Computed values

compound & symmetry & case & method & remark & highest phonon wavenumber at q = 0 (without LO–TO splitting) [1/cm] & experiment \\
\hline
tetragonal trisodium phosphate & - & - & r2SCAN & without LO-TO splitting & 1093 & - \\
rhodium dioxide & P4_2/mnm & - & PBEsol & without LO-TO splitting & 742 & - \\
W2Ta & P-3m1 & - & PBEsol & without LO-TO splitting & 193 & - \\
cubic dicalcium silicide & - & - & PET-OMAD-S (machine-learned potential) & without LO-TO splitting & 222 & - \\
OsO2 & P42/mnm & - & PBEsol & without LO-TO splitting & 741 & highest zone-centre phonon 726 cm⁻¹ (single crystal, polarized Raman) \\
SnCdSe2 & R-3m & - & PBEsol & without LO-TO splitting & 145 & - \\
rock-salt niobium carbide & - & +2.4% uniaxial strain along [110] & PBEsol & without LO-TO splitting & 549 & unstrained NbC (Fm-3m): zone-centre TO phonon 17 THz, or 567 cm⁻¹ (zone-centre optical mode, TO and LO not distinguished) \\
diyttrium carbide & R-3m & -3% uniaxial strain along [0001] & PET-OMat-S (machine-learned potential) & without LO-TO splitting & 376 & - \\
TaV2CN2 & P3m1 & - & PET-MAD-S 1.6 (machine-learned potential) & without LO-TO splitting & 723 & - \\
titanium orthosilicate & F-43m & - & PBEsol & without LO-TO splitting & 1071 & - \\
TaWRuC & P-6m2 & - & PBEsol & without LO-TO splitting & 693 & - \\
TiMo2 & I4/mmm & - & PET-MAD-S 1.6 (machine-learned potential) & without LO-TO splitting & 262 & - \\
boron suboxide & R-3m & -2% biaxial strain in the (0001) plane & PBEsol & without LO-TO splitting & 1186 & - \\
Ga2AlP2Sb & P3m1 & - & LDA & without LO-TO splitting & 426 & - \\
lithium hexafluoroarsenate & R-3 & - & r2SCAN & without LO-TO splitting & 685 & highest zone-centre phonon 712 cm⁻¹ (powder, infrared absorption) \\
SrSnGe & P-6m2 & - & PET-OMat-S (machine-learned potential) & without LO-TO splitting & 165 & - \\
MgLi2O2 & P-3m1 & - & LDA & without LO-TO splitting & 629 & - \\
EuCO3 & R3m & - & MACE-MPA-0 (machine-learned potential) & without LO-TO splitting & 1405 & - \\
Bi2SeS2 & P3m1 & - & r2SCAN & without LO-TO splitting & 253 & - \\
Cd2ZnGe & F-43m & - & PBEsol & without LO-TO splitting & 111 & - \\
hcp Sc & P63/mmc & - & PBEsol & without LO-TO splitting & 235 & highest zone-centre phonon 230.5 cm⁻¹ (inelastic neutron scattering) \\
MoSeTe & R3m & - & PBE+D3(BJ) & without LO-TO splitting & 316 & - \\
CaLuO(BO3) & P2_1/m & - & r2SCAN & without LO-TO splitting & 1388 & - \\
GaBP2 & P-4m2 & - & PET-OMAD-S (machine-learned potential) & without LO-TO splitting & 661 & - \\